Calculations on tetragonal CsRh₂P₂ (I4/mmm) with r2SCAN+rVV10 yield a V/N of 21.9 Å^3/atom.

With r²SCAN, we obtain for rock-salt titanium carbide (Fm3̄m) a V/N of 10.1 Å^3/atom. Experiment gives TiC (Fm-3m) a volume of 10.13 Å³/atom (diffraction).